Simulation summary

With DFT-r2SCAN, we obtain for the (100) surface of LaAg2In in Fm-3m (ending in 2 Ag over LaIn) a work function of 4.0 eV.
Calculations on tetragonal La2Bi in No. 139 with r²SCAN+rVV10 yield a bismuth 6p occupation number per atom of 3.6 and an occupied Bi 6p band center relative to the Fermi level of -2.50 eV.
Calculations on trigonal Ca3Au2Zn2P4 in No. 164 with DFT-r2SCAN yield an atomic volume of 20 Å3/atom.
With DFT-r2SCAN, we obtain for trigonal Sr3Ga3TaSi2O14 (STGS) in No. 150 (remark: signs depend on the cell's orientation) a linear electrooptic coefficient r11 (ionic term) of 0.03 pm/V and a linear electrooptic coefficient r41 (ionic term) of -0.30 pm/V.
With DFT-r2SCAN, we obtain for Pt3Si in C2/m (remark: without LO-TO splitting) a highest optical phonon frequency at Γ of 380 cm^-1.
Calculations on tetragonal Y4ZrRh5 in No. 123 with DFT-r2SCAN yield an electric field gradient Vzz at Zr of 2.50 ×10²¹ V/m², a quadrupole asymmetry parameter for zirconium of 0.00, a magnitude of the Zr quadrupole coupling constant of 10.7 MHz and a highest NQR transition frequency for Zr of 3.20 MHz.
Calculations on orthorhombic CaYCuSi3 in No. 69 with DFT-r2SCAN yield a shear modulus G of 67.3 GPa, a Young's modulus of 161 GPa, a Poisson's ratio ν of 0.20, a theoretical density of 3.96 g/cc, an inverse volume compressibility of 85.3 GPa and an AU of 0.27.
Measurements on unstrained Bi2O2Se (I4/mmm) find a thermal conductivity of 1 W/(m K) (polycrystal, 295 K, measured total). Measurements on unstrained Bi2O2Se (I4/mmm) find a thermal conductivity of 1.74 W/(m K) (single crystal, in the basal plane, 300 K, frequency-domain thermoreflectance) and a thermal conductivity of 0.92 W/(m K) (single crystal, along c, 300 K, frequency-domain thermoreflectance). With DFT-r2SCAN, we obtain for tetragonal Bi2O2Se (bismuth oxyselenide) in No. 139 (-1.5% equibiaxial strain in (110)) a lowest zone-center optical phonon frequency (negative if imaginary) of 30.29 cm^-1, a Tr(κL)/3 at room temperature of 2.467 W/(m K), a lattice thermal conductivity κ⊥ (normal to c) at room temperature of 3.009 W/(m K), a c-axis lattice thermal conductivity at room temperature of 1.382 W/(m K) and a direction-averaged lattice contribution to the thermal conductivity at room temperature with every element isotopically pure of 2.480 W/(m K).
Calculations on monoclinic SrAsS3 in No. 14 with r²SCAN+rVV10 and r²SCAN yield an electron Fröhlich parameter αe of 2.85, an electron polaron binding energy of 76 meV, a polaronic electron mass of 3.7 m₀, a dimensionless Fröhlich hole–phonon coupling constant of 3.25, an Eb (hole polaron) of 88 meV and a hole polaron effective mass of 6.0 m₀.
Calculations on cubic BaY2O4 (barium yttrium oxide) in No. 227 with DFT (LDA) yield a directionally averaged hole effective mass (harmonic mean) of 1.364 m₀.
With PET-MAD-S 1.6 (machine-learned potential), we obtain for rhombohedral Au2In2C3 in No. 160 an E_form of 1.3 eV per atom.
Calculations on monoclinic Au2GeTe2 in No. 14 with r²SCAN+rVV10 yield a m*_DOS,h of 1.5 m₀, a hole effective density of states (Nv) at room temperature of 4.7e+19 cm⁻³ and a valence-band separation Ev1 − Ev2 of 0.00 eV.
With DFT-r2SCAN, we obtain for monoclinic SrCuCrSe3 in No. 11 a TCW of 201 K.
Calculations on orthorhombic SrAg2InGe in No. 44 with DFT-r2SCAN yield a wavelength at the reflectance minimum of 720 nm and a minimum reflectance of the dip of 45 %.
With r²SCAN+U, we obtain for monoclinic CoV2O6 (cobalt metavanadate) in No. 15 a shear modulus G of 31.6 GPa, a Young's modulus of 81.8 GPa, a Poisson's ratio ν of 0.30, a theoretical density of 3.56 g/cc, an inverse volume compressibility of 66.0 GPa and an AU of 0.45.
Calculations on Ba2Bi2O2S3 in C2/m with r²SCAN shifted to the HSE06 gap with spin–orbit coupling yield a calculated excess of the optical onset over the energy gap of 0.06 eV, an energy at which direct absorption first reaches 10 per micrometre of 2.40 eV, a direct absorption coefficient at 589 nm of 4.7 per μm and an ideal solar cell efficiency for a 0.5 μm thick absorber with direct absorption only of 23.9 %.
In experiments on BN (cubic, F-43m), the density is 3.48 g/cm³ (theoretical full density). In experiments on BN (zincblende, F-43m), the cohesive energy is 6.8 eV per atom. With r²SCAN+rVV10, we obtain for orthorhombic BN (boron nitride) in No. 42 an E_hull of 0.0 meV atom⁻¹, a cohesive energy of the solid of 6.96 eV per atom and a theoretical density of 2.31 g/cc.
With DFT-HSE06, we obtain for monoclinic SrCuCoF6 in No. 5 a calculated band gap of 3.5 eV.
Calculations on aluminum incorporated on the tin sublattice (AlSn) in monoclinic CdSnSbP in No. 9 (at the defect's most favorable μ limit) with r²SCAN+rVV10 with HSE06 band edges yield a formation energy (EF = Eg/2) of 0.69 eV.
With r²SCAN shifted to the HSE06 gap, we obtain for trigonal ordered Ge0.75Si0.25O2 in No. 154 an energy at which direct absorption first reaches 1 per micrometre of 6.22 eV, a calculated excess of the optical onset over the energy gap of 0.37 eV, an energy at which direct absorption first reaches 10 per micrometre of 6.75 eV, a direct absorption coefficient at 589 nm of 0.00 per μm and an ideal solar cell efficiency for a 0.5 μm thick absorber with direct absorption only of 0.0 %.
In experiments on NaSn (I41/acd), the formation enthalpy is -45.9 kJ/mol, or -0.238 eV per atom (at 298 K). With DFT-r2SCAN, we obtain for rhombohedral NaSn in No. 166 an E_form of -0.2 eV per atom.
Calculations on cubic MgTiAuPd in No. 216 with rVV10 (remark: without LO-TO splitting) yield a highest optical phonon frequency at Γ of 259 cm^-1.
With DFT-r2SCAN, we obtain for rhombohedral Ca4Ag3 in No. 166 a ratio of absorption cross-section to particle volume for a small sphere suspended in water at wavelengths of 400 to 700 nm of 56 μm²/μm³ and a ratio of absorption cross-section to particle volume for a small sphere suspended in water at wavelengths of 700 to 1350 nm of 4.3 μm²/μm³.
Calculations on tetragonal Ir2PdAl3 in No. 123 with r²SCAN+SOC yield an E_form of -1.0 eV per atom.